Compound & Space group & Case & observed & Method & Remark & Result \\
\hline
SrCa3Pd & Pm & - & - & r2SCAN meta-GGA & - & per-atom electron population of the occupied Pd(4d) states 9.7; centre of gravity of the occupied Pd 4d states with respect to the Fermi energy -2.94 eV \\
Cl2GePm2 & R-3m, rhombohedral & - & - & r2SCAN+rVV10 & - & cell volume per atom 28.2 Å³/atom \\
La5O7S6V3 & Pmmn, orthorhombic & - & - & r2SCAN meta-GGA & - & cell volume per atom 16.7 Å³/atom \\
PNF2 & Cmc21 & electrons & - & HSE06+SOC & - & Seebeck coefficient at 600 K and a carrier concentration of 1e+18 cm⁻³ -557 μV K⁻¹; Seebeck coefficient at 600 K and a carrier concentration of 1e+19 cm⁻³ -363 μV K⁻¹; Seebeck coefficient at 600 K and a carrier concentration of 1e+20 cm⁻³ -206 μV K⁻¹; Seebeck coefficient at 600 K and a carrier concentration of 1e+21 cm⁻³ -131 μV K⁻¹ \\
InNi2Si & P63/mmc, hexagonal & - & - & r2SCAN meta-GGA & - & electric field gradient V_zz at Ni -0.45 ×10²¹ V/m²; nickel electric field gradient (EFG) asymmetry parameter 0.00; Ni quadrupolar coupling magnitude 1.77 MHz; max. NQR freq. (Ni) 0.887 MHz; electric field gradient V_zz at In -0.84 ×10²¹ V/m²; indium electric field gradient (EFG) asymmetry parameter 0.00 \\
IrTeY2 & R3m, rhombohedral & - & - & r2SCAN+rVV10 & - & ε″ (interband, 3 eV) 13; ε″ (interband, 5 eV) 9.4 \\
CrF4Sn & C2/c, monoclinic & temperature: 300 K & - & r2SCAN+U & - & v_median of heat carriers along the axis of largest κ 1.8 km s⁻¹; κ-weighted median phonon lifetime for transport along the most conductive direction 3.2 ps \\
CaLa3N4 & Pm-3m & - & - & r2SCAN meta-GGA & - & per-atom electron population of the occupied La(5d) states 1.6; centre of gravity of the occupied La 5d states with respect to the Fermi energy -1.66 eV; per-atom electron population of the occupied La(4f) states 0.2; centre of gravity of the occupied La 4f states with respect to the Fermi energy -1.05 eV; per-atom electron population of the occupied N(2p) states 4.1; centre of gravity of the occupied N 2p states with respect to the Fermi energy -1.18 eV \\
ε-FeSi & P213 & - & shear modulus 116.5 GPa (ultrasonic interferometry with synchrotron X-rays), Young's modulus 310 GPa, C11 316.7 GPa (single crystal, 300 K), C12 112.9 GPa (single crystal, 292.8 K, ultrasonic pulse-echo) & BEEF-vdW & - & rigidity modulus μ of the isotropic aggregate 145 GPa; polycrystalline Young's modulus E 356 GPa; aggregate Poisson's ratio 0.228; elastic constant C11 392 GPa; elastic constant C12 132 GPa; elastic constant C13 132 GPa \\
NaTaVO5 & C2/c & - & - & r2SCAN+U & - & electron effective mass for density of states calculations 1.6 m0; conduction band effective density of states N_c at 300 K 4.9e+19 cm^-3; splitting between the lowest CB and the next like-spin CB 0.70 eV; hole effective mass m_h* 17 m0; m_dh* 16 m0; N_v at 300 K 1.6e+21 cm^-3 \\
AgPdInO4 & Imma & - & - & r2SCAN+SOC & - & energy separation of the spin-split valence bands 0.00 meV; linear-in-k valence-band spin-splitting parameter 0.00 eV Å; spin splitting of the conduction band 0.00 meV; conduction-band spin-splitting coefficient α 0.00 eV Å \\
Cu4Ga4Hf3 & Immm, orthorhombic & - & - & r2SCAN meta-GGA & - & reflectivity (450 nm) 48 %; reflectivity (550 nm) 51 %; reflectivity (633 nm) 51 %; reflectivity (650 nm) 51 % \\
Hg2GeSiAs4 & I-4 & P on Si's site, in the growth that favours it most & - & r2SCAN+rVV10 with HSE06 band edges & - & ΔH_f (E_F = E_VBM + E_g/2) 0.52 eV \\
AgCuMgSnTe4 & I-4 & +2% uniaxial strain along [001] & - & r2SCAN+D3(BJ)-ATM & - & cell volume per atom 31.4 Å³/atom \\
Al4Co3Ru & P4/mmm, tetragonal & - & - & r2SCAN meta-GGA & - & modulus of rigidity 130 GPa; Young's modulus 315 GPa; Poisson coefficient 0.21; mass per unit volume 6.72 g/cm3; bulk modulus 182 GPa; universal anisotropy factor A_U 0.14 \\
CaCuGeSi2Sr(111) & Fmmm, orthorhombic & GeSi termination above SrCa & - & r2SCAN meta-GGA & - & mean of the two principal surface stresses (tension positive) 0.9 N/m \\
La2O6PdZn & P21/c, monoclinic & Zn on the La site (ZnLa) & - & r2SCAN with HSE06 band edges & - & unpaired-spin count for q = +1 0.00; unpaired-spin count for q = 0 1; unpaired-spin count for q = -1 0.00 \\
orthorhombic perovskite lanthanum yttriate & - & Ba substitutional on Y (BaY), 25% Ba doping & - & DFT-LDA & - & calculated width of the largest electronic gap close to E_F 3.346 eV; calculated gap between the highest occupied and lowest unoccupied levels 0.509 eV \\
La2Pd3Cu2 & Cmcm & - & - & r2SCAN meta-GGA & - & ρ × λ (worst axis) 32.0 ×10⁻¹⁶ Ω m² \\
HfS6Ti & Pm, monoclinic & - & - & HSE06+SOC & - & Seebeck coefficient S of the undoped material in its most conductive direction at 900 K -161 μV K⁻¹; intrinsic thermopower along the second most conductive direction at 900 K 474 μV K⁻¹; thermoelectric power of the undoped crystal along its least conducting principal axis at 900 K 263 μV K⁻¹ \\
non-crystalline In24.7Sn12.7O62.5 & - & - & - & r2SCAN with HSE06's shift & a learned potential made the glass & refractive index (633 nm) 2.111 \\
Tl2In & Cmmm & - & - & r2SCAN meta-GGA & - & bulk modulus B 33 GPa \\
BiGa2Hf5 & I4/mcm, tetragonal & - & - & r2SCAN meta-GGA & - & cell volume per atom 20.4 Å³/atom \\
NaTl2Cr3F12 & C2/m & - & - & r2SCAN+U & - & electric field gradient V_zz at Na -1.26 ×10²¹ V/m²; sodium electric field gradient (EFG) asymmetry parameter 0.29; Na quadrupolar coupling magnitude 3.17 MHz; max. NQR freq. (Na) 1.61 MHz; electric field gradient V_zz at Tl -10.2 ×10²¹ V/m²; thallium electric field gradient (EFG) asymmetry parameter 0.13 \\
Bi2S4Sn3Te2 & R-3m, rhombohedral & - & - & HSE06+SOC & - & thermoelectric power of the undoped crystal at 600 K 12 μV K⁻¹ \\
NpO3Zr & Pmc21, orthorhombic & - & - & r2SCAN+U & - & electric field gradient V_zz at Zr 7.10 ×10²¹ V/m²; zirconium electric field gradient (EFG) asymmetry parameter 0.28; Zr quadrupolar coupling magnitude 30.2 MHz; max. NQR freq. (Zr) 8.93 MHz \\
GaIn3Sb4 & P-43m, cubic & In 3d level, reference: indium, in space group 139 & - & r2SCAN meta-GGA & - & BE relative to the VBM 444.11 eV; core-level binding energy shift 0.21 eV; initial-state CLS -0.15 eV; final-state contribution to the CLS 0.36 eV \\
MnPtCl6 & C2 & - & - & HSE06 hybrid DFT & - & calculated smallest direct gap 2.74 eV; bandgap calculated with spin–orbit coupling (SOC) 2.55 eV \\
MnTaNbO6 & P21212 & (031) surface & - & r2SCAN meta-GGA & - & surface energy 1.13 J/m2 \\
As2Br2Cs5 & Cmce, orthorhombic & - & - & r2SCAN+rVV10 & - & E_form -1.22 eV/atom \\
BeNaSb & P-6m2, hexagonal & - & - & AM05 & - & G_VRH 18.88 GPa; polycrystalline Young's modulus (Hill) 48.06 GPa; elastic constant C11 121.4 GPa; elastic constant C12 32.63 GPa; elastic constant C13 2.62 GPa; elastic constant C33 45.97 GPa \\
CuHf3O & Cmcm, orthorhombic & - & - & r2SCAN meta-GGA & - & mass per unit volume 12.97 g/cm3; E_hull (compound itself excluded from the hull) 31 meV/atom; energy of cohesion 6.37 eV/atom; DOS at the Fermi level 0.77 per eV per atom \\